{"formula": "SrAc2Te3S3", "sg": "Pmmn", "xc": "r²SCAN+rVV10", "ρ_calc [g cm⁻³]": 6.53, "E_coh [eV/atom]": 4.83, "DOS at EF [per eV per atom]": 0.146}
{"formula": "ε-ZrH₂", "case": "at 16 GPa", "xc": "DFT-r2SCAN", "basal-plane resistivity scaling figure of merit (ρ0λ) [10⁻¹⁶ Ω m²]": 19.18, "ρλ product along [001] [10⁻¹⁶ Ω m²]": 18.31}
{"formula": "LiSrAs", "sg": "P63/mmc", "xc": "r²SCAN+rVV10", "average volume per atom [Å³/atom]": 23.5, "observed": "LiSrAs (Pnma): volume 23.13 Å³/atom (295 K, diffraction)"}
{"formula": "Mn10Ir16P3", "sg": "Cmmm", "xc": "DFT-r2SCAN", "ρ_calc [g cm⁻³]": 15.50, "formation energy with respect to competing phases [meV/atom]": 143, "E_coh [eV/atom]": 5.72, "DOS at EF [per eV per atom]": 0.64}
{"formula": "TaTiInO₆", "sg": "Pc, No. 7", "xc": "strained cells' stresses (r²SCAN)", "longitudinal elastic constant cl (input to AMSET) [GPa]": 300}
{"formula": "Au₃SBr", "sg": "Pmma, No. 51", "xc": "DD-r²SCANH with spin-orbit coupling", "theoretical band gap [eV]": 2.10}
{"formula": "K2PtTe2", "sg": "Immm", "xc": "optB86b-vdW", "net magnetization [μ_B/atom]": 0.00}
{"formula": "Hf₂Lu₂O₇", "sg": "P1, No. 1", "xc": "DFT-r2SCAN", "ρ_calc [g cm⁻³]": 10.02, "formation energy with respect to competing phases [meV/atom]": 38, "E_coh [eV/atom]": 7.56, "observed": "Hf2Lu2O7 (defect-fluorite, Fm-3m): density 9.95 g/cm³"}
{"formula": "Hg₂Au₅MgPr₂", "sg": "R3̄m, No. 166", "xc": "a learned potential, quasi-harmonic to first order, on a structure that the potential relaxed and DFT didn't", "mean linear thermal expansivity at room temperature calculated with a machine-learned force field (MLFF) [10⁻⁶/K]": 17.1, "Grüneisen γ (300 K, ML potential)": 2.58, "(∂P/∂T)_V at room temperature from a machine-learned interatomic potential [MPa/K]": 4.92, "a-axis CTE at room temperature (MLIP) [10⁻⁶/K]": 20.2, "linear thermal expansivity parallel to b at room temperature (machine-learned force field) [10⁻⁶/K]": 20.2, "axial thermal expansivity (1/c)(dc/dT) at room temperature from an ML potential [10⁻⁶/K]": 10.9}
{"formula": "Sn₂Ca", "sg": "Imma, No. 74", "xc": "DFT-r2SCAN", "average volume per atom [Å³/atom]": 28.7}
{"formula": "FeCuBaF₇", "sg": "Imma, No. 74", "xc": "DFT-PBE", "net magnetization [μ_B/atom]": 0.40}
{"formula": "VOBr", "sg": "Pmmn, No. 59", "xc": "r²SCAN+U+rVV10", "net magnetization [μ_B/atom]": 0.00}